According to r2SCAN, YScCTe [P-3m1] has a calculated band gap of 0.00 eV.
At the HSE06 level, BeAs2O6 [P4_2/mnm] shows a calculated band gap of 3.52 eV.
At the HSE06 level, SrMgSn2Se4 [P2/m] shows a calculated band gap of 0.84 eV.
At the HSE06 level, HfSi2O3N2 [Pbam] shows a calculated band gap of 3.20 eV.
According to HSE06, Cs2U3MoO12 [R-3m] has a calculated band gap of 1.07 eV.
At the HSE06 level, CsRbMnCl4 [P21/m] shows a calculated band gap of 5.29 eV.
At the HSE06 level, Ca2TmBiO6 [R3] (remark: 4f levels left out) shows a calculated band gap of 3.73 eV.
According to r2SCAN, Y4NS2 [R-3m] has a calculated band gap of 0.00 eV.
At the r2SCAN level, Tc3Ir [P6_3/mmc] shows a calculated band gap of 0.00 eV.
At the B3LYP level, KIn(TeO3)2 [Pnma] shows a calculated band gap of 4.72 eV.
According to HSE06, RbCaCeCl6 [P-31c] has a calculated band gap of 4.85 eV.
According to vdW-DF-cx, Co2Ni3 [I4/mmm] (on the lattice of Rh2Ni3) has a calculated band gap of 0.00 eV.
According to HSE06, Y2In2S [R-3m] (+2% biaxial strain in the (0001) plane) has a calculated band gap of 0.00 eV.
According to HSE06, HfS2Cl2 [C2/m] has a calculated band gap of 2.55 eV.
At the GW (G0W0@r²SCAN) level, CaMnTeO6 [P312] shows a calculated band gap of 4.41 eV.
According to GW (G0W0@r²SCAN), ordered Na2CuP0.5Sb0.5 [Amm2] has a calculated band gap of 0.94 eV.
According to HSE06, a random solid solution of Ag0.75Cu2.25AsS4 [Pmn2_1] has a calculated band gap of 0.98 eV.
At the DD-RSH-CAM with spin-orbit coupling level, ordered Mg0.5Hg0.5O [R-3m] shows a calculated band gap of 4.19 eV.
At the HSE06 level, Ni2Si [Pmmn] shows a calculated band gap of 0.00 eV. As measured, Ni2Si (Pnma) has a band gap of 0 eV (metallic, no gap).
According to rev-vdW-DF2, InBi2 [P6/mmm] has a calculated band gap of 0.00 eV.
At the HSE06+D3(BJ) level, P2Se3 [P-3m1] (at the lattice parameters of As2Se3) shows a calculated band gap of 0.43 eV.
According to HSE06, Ag2ZnSiS4 [I-42m] has a calculated band gap of 2.35 eV. Measurements on Ag2ZnSiS4 (Pc) find an optical gap of 3.28 eV.
According to evGW0@r²SCAN, ordered BeZnTe0.5S1.5 [Cm] has a calculated band gap of 3.47 eV.
According to GW (G0W0@PBEsol), ordered CuIn0.5Ga0.5Te2 [I-4] has a calculated band gap of 1.44 eV. When CuIn0.5Ga0.5Te2 (alloy, I-42d) is measured, the band gap is 1.27 eV (film, optical absorption).